Ni₃O₄ (Cmmm, no. 65) / r2SCAN / calculated lowest direct bandgap: 0.64 eV
TlBa₂SbO₆ (Fm3̄m, no. 225) / r2SCAN / V/N: 14.9 Å³/atom
KLaGeS4 (P21) / r2SCAN+rVV10 / calculated band-gap energy: 2.73 eV [experimental value: band gap 3.4 eV (monoclinic)]
Hg₂B₅O₉Cl·H₂O (P1, no. 1) / PBEsol / calculated density: 5.08 g/cc
BaAcTe₂ (R3̄m, no. 166) / r2SCAN+rVV10 / calculated density: 6.49 g/cc / decomposition energy ΔEd (compound minus competing phases): 1 meV/atom / cohesive energy of the solid: 4.71 eV/atom / N(EF): 0.44 per eV per atom
Na₄BaAsP (R3m, no. 160) / r2SCAN+rVV10 / formation energy: -0.71 eV/atom
Pt₂GaAl₂ (P3̄m1, no. 164) / r2SCAN / 300 K resistivity of 8-nm-wide square nanowires calculated with the r²SCAN functional: 20.2 micro-ohm cm
Sr₃La₆Co₂N₉ (I4/mmm, no. 139) / PBE / magnetization M: 0.00 Bohr magnetons per atom
AlB2N2P (I-4m2) / PET-MAD-S 1.6 (machine-learned potential) / elastic constant C44: 191.4 GPa / Poisson's ratio νH in the Hill approximation: 0.192 / Vickers hardness predicted by an empirical model: 24.34 GPa / longitudinal sound velocity vl (polycrystalline): 11.54 km s⁻¹ / polycrystalline transverse sound velocity: 7.126 km s⁻¹ / ΘD (elastic): 1110 K
InGaS3 (R3m) / r2SCAN+rVV10 / CBM effective mass: 0.20 m0
TiBe2 (P6/mmm) / r2SCAN / calculated density: 3.21 g/cc / cohesive energy of the solid: 4.26 eV/atom / N(EF): 0.59 per eV per atom [experimental value: TiBe2 (Fd-3m): density 3.262 g/cm³ (X-ray density)]
half-Heusler lithium zinc arsenide (F4̄3m, no. 216) / PET-OMAD-S (machine-learned potential) / Poisson's ratio νH in the Hill approximation: 0.210 / longitudinal sound velocity vl (polycrystalline): 4.843 km s⁻¹ / polycrystalline transverse sound velocity: 2.935 km s⁻¹ / ΘD (elastic): 376.1 K
TiBe (Pm-3m) / r2SCAN / V/N: 12.6 Å³/atom
TaSiC₂ (R3m, no. 160) / PBE (remark: doubtful: it includes the strain energy of another functional's geometry) / formation energy: 0.07 eV/atom
Hf₃SnO₈ (Immm, no. 71) / r2SCAN+rVV10 / CBM effective mass: 0.53 m0
manganese nickel nitride (I4/mcm, no. 140) / r2SCAN / magnetization M: 0.00 Bohr magnetons per atom
ZnNiMn₂O₆ (R3, no. 146) / PBE / calculated density: 5.62 g/cc / decomposition energy ΔEd (compound minus competing phases): 16 meV/atom / cohesive energy of the solid: 4.70 eV/atom
zinc-blende AlAs (F-43m), +1.5% biaxial strain in the (110) plane, other dimensions held / GFN1-xTB (tight binding) / minimum optical phonon frequency ω_min at the Γ point (imaginary modes negative): 316.1 cm^-1
Ni₃AsP₂ (Cmc2₁, no. 36), no spin / r2SCAN / calculated density: 6.70 g/cc / cohesive energy of the solid: 4.31 eV/atom / N(EF): 0.48 per eV per atom
AgInS2 (P-4m2) / r2SCAN / calculated density: 4.85 g/cc / cohesive energy of the solid: 3.36 eV/atom [experimental value: AgInS2 (chalcopyrite, I-42d): density 5 g/cm³ (low-temperature form)]
indium(III) phosphide, -1.5% uniaxial strain along [111] / PET-MAD-S 1.6 (machine-learned potential) / V/N: 25.5 Å³/atom [experimental value: unstrained InP (F-43m): volume 25.27 Å³/atom (diffraction)]
BaRh2Sb2 (I4/mmm) / r2SCAN+rVV10 / calculated density: 7.95 g/cc / decomposition energy ΔEd (compound minus competing phases): -23 meV/atom / cohesive energy of the solid: 4.66 eV/atom / N(EF): 0.68 per eV per atom
Rb2Li2PtSe3 (Immm) / vdW-DF-cx / calculated density: 4.88 g/cc / decomposition energy ΔEd (compound minus competing phases): 123 meV/atom
Cs₂AgNiF₆ (Pmma, no. 51) / r2SCAN+U / maximum local magnetic moment: 1.73 μ_B / μ_0M_s: 0.00 T / Fermi-level spin polarization magnitude: 0.0 % / energy of the lowest non-ferromagnetic order relative to the ferromagnetic state: -49 meV per magnetic atom
rock-salt tantalum monocarbide (Fm3̄m, no. 225), at 4 GPa / PBE / V/N: 11.1 Å³/atom [experimental value: TaC (Fm-3m) at ambient pressure: volume 11.04 Å³/atom (diffraction)]
hexagonal cobalt monoxide / r2SCAN+U+rVV10 / V/N: 11.8 Å³/atom [experimental value: CoO (Fm-3m): volume 9.71 Å³/atom (diffraction)]
WC-type tantalum mononitride / PBEsol / minimum optical phonon frequency ω_min at the Γ point (imaginary modes negative): 532.6 cm^-1
LiSrCu2P2 (P-3m1) / r2SCAN / calculated density: 4.77 g/cc / decomposition energy ΔEd (compound minus competing phases): 13 meV/atom / cohesive energy of the solid: 3.71 eV/atom / N(EF): 0.42 per eV per atom
TiSiAs₄O₁₄ (C2, no. 5), gap: G0W0 / the Bethe-Salpeter equation (on r2SCAN's bands) / S1 exciton binding energy (BSE): 1.468 eV / energy of the lowest singlet exciton relative to the lowest triplet: 61.1 meV
platinum(IV) sulfide (P3̄m1, no. 164), nanosheet, 4 layers / LDA / cleavage energy Ecl: 0.34 J m-2
CoRhNi₂Cu₂ (P3m1, no. 156), 1 + 1 superlattice / LDA (remark: doubtful: it includes the strain energy of another functional's geometry) / formation energy: 0.10 eV/atom
Sr2YTaO6 (I4/m) / PBEsol / minimum optical phonon frequency ω_min at the Γ point (imaginary modes negative): -96.88 cm^-1